Task: estimate the r2SCAN result for Cs2NaCrH6 (P-3m1).
Answer: elastic constant C11 26.3 GPa, elastic constant C12 8.9 GPa, elastic constant C13 -1.7 GPa, elastic constant C33 40.8 GPa, elastic constant C44 3.3 GPa and elastic constant C14 0.3 GPa

Q: What does r2SCAN give for Pb2(PO4)I (#14)?
A: The calculated minimum direct band gap is 3.35 eV.

Q: What does r²SCAN+rVV10 give for silicon monotelluride (#36)?
A: The dν/dP of the highest-wavenumber mode is 13.8 cm-1/GPa, the Grüneisen constant of the highest-frequency vibration is 0.62, the smallest Gruneisen parameter of phonon modes at 50 cm-1 and above is -0.03 and the B is 23 GPa.

Q: What does r²SCAN+rVV10 give for La4Y3S8 (#12)?
A: The shear modulus G is 43.9 GPa, the Young's modulus (Y) is 111 GPa, the Poisson's coefficient ν is 0.26, the density is 4.84 g/cc, the bulk modulus (K) is 77.9 GPa and the universal elastic anisotropy index is 1.5.

Task: estimate the r2SCAN result for Ti3FeRh2Al3 (#189).
Answer: magnetic moment 0.00 μB per atom

Task: estimate the HSE06+D3 result for Sn12PoS23 (#1).
Answer: E_f -0.42 eV/atom

Task: estimate the r²SCAN+rVV10 result for ScGa2Cl5 (#15).
Answer: Sc–Cl nearest-neighbor distance 2.45 Å and Ga–Cl nearest-neighbor distance 2.69 Å

Q: What does r2SCAN give for Pt2O3F2 (P-1)?
A: The elastic constant C45 is 2.7 GPa, the elastic constant C46 is 3.6 GPa and the elastic constant C56 is 2.2 GPa.

Task: estimate the r²SCAN+SOC result for Tl2SrMgF6 (C2/m).
Answer: E_g (r2SCAN+SOC) 4.43 eV

Task: estimate the EAM (force field) result for AgCu3 (#59).
Answer: lowest optical phonon frequency at Γ (imaginary shown as negative) 58.17 1/cm

Task: estimate the r²SCAN with HSE06 band edges result for a Cr atom occupying a Cu lattice site in AgCuCdSiSe4 (#82) (at the defect's most favorable μ limit) (remark: further charges may be stable).
Answer: defect formation energy with E_F halfway between the VBM and CBM 1.35 eV

Task: estimate the r2SCAN result for Rb2KAgF6 (I4/m).
Answer: density of states effective mass for electrons 21 m_0, effective DOS N_c (T = 300 K) 2.3e+21 cm⁻³, energy difference from the first conduction band to the next with the same spin 0.03 eV, valence band DOS mass 32 m_0, N_v at 300 K 4.6e+21 cm⁻³ and energy separation to the next valence band of the same spin 0.04 eV

Task: estimate the HSE06 result for cubic perovskite LaNiO3.
Answer: calculated VBM–CBM gap 0.00 eV
In the lab, LaNiO3 (R-3c) shows a band gap of 0 eV (a metal, no gap).

Q: What does r2SCAN give for Mg10Ag3Ga3 (#189)?
A: The unscreened intraband plasma energy is 4.43 eV, the lowest plasmon energy ħω_pl is 11.24 eV, the plasmonic FOM (−Re ε/Im ε) at 633 nm is 1.2, the α_s (opaque sample) is 21 %, the luminous transmittance of a 10 nm thick film is 16 % and the width of the hyperbolic region is 0.00 eV.

Task: estimate the r2SCAN result for LaPd8Pt4 (#139).
Answer: V_zz at the La nucleus 1.50 ×10²¹ V/m², quadrupole asymmetry parameter for lanthanum 0.00, magnitude of C_Q(La) 7.48 MHz and maximum lanthanum nuclear quadrupole resonance (NQR) frequency 1.60 MHz

Task: estimate the r2SCAN result for La5Ru3Ga2 (#199).
Answer: unscreened intraband plasma energy 1.87 eV, lowest plasmon energy ħω_pl 11.50 eV, α_s (opaque sample) 43 %, luminous transmittance of a 10 nm thick film 17 % and ⟨ε_2^inter⟩ (800–2500 nm) 35